Computed values

[DFT-r2SCAN] CaPt₄Ga₂ (P4₂/mnm): imaginary part of the interband dielectric function at 0.5 eV = 32, imaginary part of the interband dielectric function at 0.75 eV = 20, imaginary part of the interband dielectric function at 1 eV = 19, imaginary part of the interband dielectric function at 1.25 eV = 22, imaginary part of the interband dielectric function at 1.5 eV = 19, imaginary part of the interband dielectric function at 2 eV = 20
[PET-MAD-S 1.6 (machine-learned potential)] K₅CuSbAs (R3m): lowest zone-centre optic mode frequency (negative when imaginary) = 50.10 cm-1
[DFT-r2SCAN] V₃MoFe₂ (P4/mmm): D(E_F) = 0.73 per eV per atom
[r2SCAN+rVV10] Ra₄Hf₃S₁₀ (I4/mmm): formation energy relative to the convex hull = 0.0 meV atom⁻¹, crystal binding energy relative to isolated atoms = 5.56 eV/atom, calculated density = 6.51 g/cm^3, spin-orbit-corrected formation energy per atom = -2.168 eV/atom
[r2SCAN+rVV10] trigonal NiTe₂(0001) on a tetragonal BaTiO₃(100) substrate: minimum interfacial distance = 3.08 Å, dipole potential step across the interface = -0.178 eV
[DFT-r2SCAN] La2O3 (R-3c): √⟨u²⟩ per Cartesian component for La at 0 K = 0.034 Å, √⟨u²⟩ per Cartesian component for O at 0 K = 0.063 Å
[DFT-r2SCAN] Zr2Au (I4/mmm): cell volume per atom = 21.1 A^3/atom [experimental value: volume = 20.52 Å³/atom (diffraction)]
[r2SCAN+rVV10] amorphous 29.9In₂O₃·19.4Ga₂O₃·34.3SnO₂·16.4ZnO (remark: a learned potential made the glass; this method failed its lab check; its conductivities tend to be low): κ_AF(300 K) = 0.815 W/(m K), thermal diffusivity κ/(ρc) at room temperature = 0.321 mm²/s
[DFT-r2SCAN] V₂MoRu (P4/mmm): cell volume per atom = 13.8 A^3/atom
[DFT-r2SCAN] Sc₆Ru₅Zn (Immm): 3d orbital population per Sc atom (occupied states) = 1.9, scandium 3d band centre (filled states only, Fermi level at zero) = -1.83 eV, 4d orbital population per Ru atom (occupied states) = 7.6, ruthenium 4d band centre (filled states only, Fermi level at zero) = -1.76 eV, 3d orbital population per Zn atom (occupied states) = 9.9, zinc 3d band centre (filled states only, Fermi level at zero) = -7.27 eV
[r2SCAN+SOC] Y₁₁Nb₃O₂₄ (P1), electron carriers (remark: The electrons are so heavy that they may hop rather than move in bands, which the calculation assumes): S (300 K, doping 1e+18 cm⁻³) = -696 μV/K, S (300 K, doping 1e+19 cm⁻³) = -498 μV/K, S (300 K, doping 1e+20 cm⁻³) = -298 μV/K, S (300 K, doping 1e+21 cm⁻³) = -88 μV/K
[r2SCAN+U+rVV10] NiCo₂O₆ (Cmce): highest spin moment in any atom-centred sphere = 1.01 μB, energy of the most stable non-altermagnetic spin configuration with respect to the most stable altermagnetic one = -18 meV per magnetic atom
[r2SCAN+rVV10 and r2SCAN] ordered MgTe₀.₅S₀.₅ (I4̄2d): highest thickness-shear piezoelectric coupling K² = 3.7 %, maximum clamped-film piezoelectric constant e_31,f = 0.25 C m⁻², largest energy harvesting figure of merit e_31,f²/ε = 1.0 GPa
[DFT-r2SCAN] SrPbTeO₆ (P3̄1c): effective mass of electrons = 0.47 mₑ
[r2SCAN+rVV10] α-SnO: average linear thermal expansion coefficient at room temperature = 16.8 ppm/K, fully quasi-harmonic thermal expansion coefficient at room temperature = 19.1 ppm/K, mean Gruneisen coefficient γ(300 K) = 0.78, thermal pressure coefficient γ_V at room temperature = 1.6 MPa/K, zero-point volume expansion = 0.76 % of volume
[r2SCAN with HSE06 band edges] film of Ta₃Ir on a-ZrO₂ (remark: a learned potential made the glass; doubtful): Φ_Bp = 3.933 eV
[DFT-r2SCAN] MnRh₂Zn (P4/mmm): D(E_F) = 0.64 per eV per atom
[WC] Nb₃V₃Fe₂ (Fmmm): density of states within about 0.4 eV of the Fermi energy = 0.872 states/eV per atom
[r2SCAN with HSE06 band edges] BaZn(CO₃)F₂ (P6₃/m), antisite F on the O sublattice (remark: further charges may be stable): charge-state transition level (-1/+1) referenced to the VBM = 4.11 eV, charge-state transition level (-1/+1) under the CBM = 3.04 eV
[DFT-r2SCAN] NiSnAs (Pmn21): average QTAIM charge of Ni = -0.22 e, average QTAIM charge of Sn = 0.52 e, average QTAIM charge of As = -0.30 e
[r2SCAN+rVV10] C16H12O4Sn (P-421c): calculated band gap = 4.04 eV
[DFT-r2SCAN] La₈Zn (I4/mmm): formation energy = 0.00 eV/atom
[DFT-HSE06] ZnRhF5 (C2/c), (11-1) surface, ending in half a plane of Rh over F, from the bulk band edges: surface ionization potential = 8.44 eV
[r2SCAN with hybrid band edges] a-Tm₀.₇Al₀.₃O₁.₂₉N₀.₁₄/GaN (remark: a learned potential made the glass; this method failed a lab check: barrier for electrons; 4f levels left out): conduction band offset (Tm₀.₇Al₀.₃O₁.₂₉N₀.₁₄ relative to GaN) = 1.482 eV
[DFT-HSE06] RbBa2Ni2F11 (I4/mmm): calculated smallest valence-to-conduction band separation at the same k-point = 3.35 eV
[vdW-DF3-opt1] inverse perovskite Ti₃InN, (001) in-plane biaxial strain of -2%: average of the two in-plane principal stresses (tension taken as positive) = -2.779 GPa
[r2SCAN+rVV10 with HSE06 band edges] M-GdNbO₄(110)/tetragonal SnO₂(100) heterojunction (remark: 4f levels left out): valence band offset ΔE_v (positive if lower in SnO₂) = 1.10 eV, conduction band offset ΔE_c (positive if lower in SnO₂) = 3.43 eV
[WC] hexagonal Mn3Ge (P63/mmc), +2.4% biaxial strain in the (0001) plane: magnetic moment per atom = 2.23 μB per atom [experimental value: unstrained Mn3Ge (D0_22, I4/mmm): saturation moment per atom = 0.23 μB (298 K, composition Mn3.4Ge)]
[DFT-r2SCAN] Sc2Ir3Al9 (Cmcm): 3d orbital population per Sc atom (occupied states) = 2.0, scandium 3d band centre (filled states only, Fermi level at zero) = -1.85 eV, 5d orbital population per Ir atom (occupied states) = 8.2, iridium 5d band centre (filled states only, Fermi level at zero) = -3.37 eV, 3p orbital population per Al atom (occupied states) = 2.2, aluminum 3p band centre (filled states only, Fermi level at zero) = -3.76 eV
[DFT-r2SCAN] Ni₅P₄ (P6₃mc): shear modulus G = 86.5 GPa, Young modulus = 225 GPa, Poisson's ratio = 0.30, calculated density = 6.46 g/cm^3, bulk modulus (K) = 186 GPa, universal elastic anisotropy index = 0.09
[DFT-r2SCAN] CuVO₃ (R3̄c): maximum local magnetic moment = 0.51 μB, μ_0M_s = 0.00 T, magnitude of the spin polarisation P at the Fermi energy = 100 %
[r2SCAN+rVV10] Si₂Te (Cmcm): calculated E_g (monolayer) = 0.00 eV